DFT results

Calculations on CaZn$_{4}$Pd [Cmmm, no. 65] with PET-OMat-S (machine-learned potential) yield a speed of sound (shear waves, polycrystal) of 2.321 km/s and a θ$_{D}$ from the mean sound velocity of 295.3 K.
Calculations on 2H-NbSe$_{2}$ with r2SCAN meta-GGA yield a daylight transmittance at a film thickness of 200 nm of 2 %, a reflectance at 633 nm of 31 %, a plasmonic FOM (−Re ε/Im ε) at 633 nm of 0.00 and a 633 nm reflectivity contrast between light polarizations of 13 points.
Calculations on Zr2SeS2 [C2/m] with r2SCAN meta-GGA yield a current spin polarization P (majority minus minority) of 0.0 %.
With DFT (PBEsol), we obtain for NaPF6 [P6322] a magnetic moment per atom of 0.00 μB/atom.
With HSE06 hybrid DFT, we obtain for ilmenite NaBiO$_{3}$ a theoretical E$_{g}$ of 2.69 eV. In experiments on it, the band gap is 2.6 eV.
With r2SCAN meta-GGA, we obtain for Y2Co5B4 [Fmmm] a density of 6.96 g/cm^3, an energy above the lowest-energy combination of other phases of 24 meV per atom, an atomization energy per atom of 5.60 eV per atom and a density of states at the Fermi level of 0.29 per eV per atom.
With VASP (PBEsol), we obtain for beryllium-doped GaP containing 37 mol% GaAs, with a dopant concentration of 10^19.15 cm⁻³, grown at 850 °C and anion share 0.7 a log10 hole carrier concentration (cm-3) of 19.15, an acceptor binding energy of 0.0322 eV and a thermodynamic supersaturation of -0.551 eV.
With r2SCAN meta-GGA, we obtain for Ba$_{2}$Nb$_{3}$O$_{9}$ [P4/mmm, no. 123] a density of 5.86 g/cm^3, an atomization energy per atom of 6.57 eV per atom and a density of states at the Fermi level of 0.24 per eV per atom.
With PET-MAD-S 1.6 (machine-learned potential), we obtain for VMoC [I$\bar{4}$m2, no. 119] an atomic volume of 11.9 Å³/atom.
Calculations on moissanite-6H (SiC) (uniaxially strained by +1.6% along [0001]) with GFN1-xTB (tight binding) yield an atomic volume of 11.4 Å³/atom. In the lab, unstrained SiC (6-layer polytype, P63mc) shows a volume of 10.36 Å³/atom (diffraction).
With DFT (PBE), we obtain for Cs$_{2}$FeAlO$_{4}$ [Pmn2$_{1}$, no. 31] a theoretical E$_{g}$ (direct) of 1.82 eV.
With r2SCAN meta-GGA, we obtain for LuCoIn5 [P4/mmm] a density of 8.92 g/cm^3, an energy above the lowest-energy combination of other phases of 2 meV per atom, an atomization energy per atom of 3.25 eV per atom and a density of states at the Fermi level of 0.34 per eV per atom.
Calculations on ZrCd [P4/nmm] with r2SCAN meta-GGA yield an atomic volume of 21.8 Å³/atom.
Calculations on Cs$_{2}$Pd$_{3}$Te$_{4}$ [Fmmm, no. 69] with r2SCAN, of the electrons alone, at long wavelengths yield a birefringence of 0.427 and a n of 2.898.
Calculations on SrPdF$_{4}$ [I4/mcm, no. 140] with r2SCAN meta-GGA yield an atomic volume of 15.1 Å³/atom.
With r2SCAN meta-GGA, we obtain for K3NiSbO5 [C2/m] a density of 4.54 g/cm^3, an energy above the lowest-energy combination of other phases of 92 meV per atom and an atomization energy per atom of 3.93 eV per atom.